Calculated properties

Within r2SCAN, Ga₂Cu₃Sr₂ [C2/m] is found to have an imaginary part of the interband dielectric function at 0.5 eV of 68, an imaginary part of the interband dielectric function at 0.75 eV of 49, an imaginary part of the interband dielectric function at 1 eV of 36, an imaginary part of the interband dielectric function at 1.25 eV of 21, an imaginary part of the interband dielectric function at 1.5 eV of 15 and an imaginary part of the interband dielectric function at 2 eV of 12.

Within HSE06, IrNaCs₂F₆ [R3̄m] is found to have a calculated E_gap of 4.75 eV.

RhLaAs [I4₁md] (-1.5% biaxial strain parallel to (001)) was studied in PBEsol, where its atomic volume equals 21.1 Å^3/atom. Experimentally, unstrained RhLaAs (I41md) has a volume of 21.84 Å³/atom (diffraction).

ZnS [R3m] was studied in r2SCAN+rVV10, where its modulus of rigidity (G) equals 35 GPa and its elastic modulus (E) equals 93 GPa. Experimentally, ZnS (sphalerite, F-43m) has a shear modulus of 32.3 GPa. Experimentally, ZnS (zincblende, F-43m) has a Young's modulus of 75 GPa.

A freestanding sheet of ScTeI was studied in r2SCAN+rVV10, where its ionisation energy equals 5.54 eV.

Pd₆CoMg [P4/mmm] was studied in r2SCAN, where its bulk resistivity times mean free path along the axis where the product is largest equals 10.9 ×10⁻¹⁶ Ω m² and its transport spin polarization P_t equals 22 %.

Within r2SCAN, Mg6PdCu [I4/mmm] is found to have a bulk resistivity times mean free path along the axis where the product is largest of 13.5 ×10⁻¹⁶ Ω m².

SrZn2Al2 [P4/mmm] was studied in WC, where its frequency of the lowest Γ-point optical mode (negative values denote imaginary frequencies) equals 136.0 cm⁻¹.

Within HSE06, MgWS4 [P2/c] (-4.5% biaxial strain in the (100) plane) is found to have an atomic volume of 19.5 Å^3/atom.

Within r2SCAN with spin–orbit coupling, UO₂(H₂AsO₄)₂·H₂O [C2/c] is found to have a valence-band spin splitting of 0.00 meV, an α (VB spin splitting) of 0.00 eV Å, a CB spin splitting of 0.00 meV and a spin-splitting parameter α of the conduction band of 0.00 eV Å.

LaIrGe [I41md] was studied in r2SCAN, where its density of states at the Fermi level with spin-orbit coupling equals 0.40 per eV per atom.

AlInP₂ [I4̄2d] (600 K) was studied in r2SCAN, where its median MFP of heat-carrying phonons equals 370 nm, its median speed of heat-carrying phonons equals 3.1 km/s and its median lifetime of heat-carrying phonons equals 100 ps.

Within r2SCAN, Ce₂CaNa₃S₆ [C2/m] is found to have a total magnetic moment per atom of 0.00 μB/atom.

antiferroelectric NaCN was studied in r2SCAN, where its average on-site harmonic force constant for sodium equals 38 N/m, its average on-site harmonic force constant for carbon equals 608 N/m and its average on-site harmonic force constant for nitrogen equals 609 N/m.

Pd5Ni4 [Immm] (no spin) was studied in rMS-RPBEl (remark: doubtful: it includes the strain energy of another functional's geometry), where its energy with respect to the ferromagnetically initialized state equals 206.9 meV per Ni atom.

Sr₂TlNaCl₆ [R3] was studied in r2SCAN+rVV10, where its EFG V_zz (Na) equals 0.121 ×10²¹ V/m², its EFG asymmetry (Na) equals 0.00, its abs(C_Q) for Na equals 0.305 MHz, its highest Na NQR frequency equals 0.153 MHz, its EFG V_zz (Tl) equals 6.65 ×10²¹ V/m² and its EFG asymmetry (Tl) equals 0.00.

Within PET-OMat-S (machine-learned potential), Ga₃Mg₆SiGe₂ [C2] is found to have an isotropic aggregate V_S of 2.391 km/s and a Θ_D (elastic) of 293.7 K.

FeCuCl₄ [P4̄2c] was studied in r2SCAN+U+rVV10, where its energy separation to the next valence band of the same spin equals 0.00 eV.

Within rev-vdW-DF2, IrCuK₂H₆ [P3̄m1] (remark: without LO-TO splitting) is found to have a maximum zone-center phonon frequency (no LO-TO splitting) of 1918 cm⁻¹.

Within HISS, Mo₄NbW [P3̄m1] is found to have a K_0 of 286 GPa.

Within r2SCAN with spin–orbit coupling, C₁₂H₈IN₃ [P1̄] is found to have a valence-band spin splitting of 0.00 meV, an α (VB spin splitting) of 0.00 eV Å, a CB spin splitting of 0.00 meV and a spin-splitting parameter α of the conduction band of 0.00 eV Å.

Within r2SCAN, TlCsO₂ [R3̄m] is found to have an electron effective mass of 0.34 m_0.

PdY₃ [Pnma] was studied in r2SCAN, where its μ_Pd equals 0.03 μ_B.

Zr6WGa2 [P-62m] was studied in r2SCAN, where its Drude plasma frequency equals 2.85 eV, its square root of the mean-square Fermi velocity equals 3.33 ×10⁵ m/s, its product of electrical resistivity ρ and carrier mean free path λ equals 20.6 ×10⁻¹⁶ Ω m², its lowest plasma frequency ω_p equals 2.34 eV, its max. plasma freq. equals 3.67 eV and its resistivity × MFP along the best axis equals 12.3 ×10⁻¹⁶ Ω m².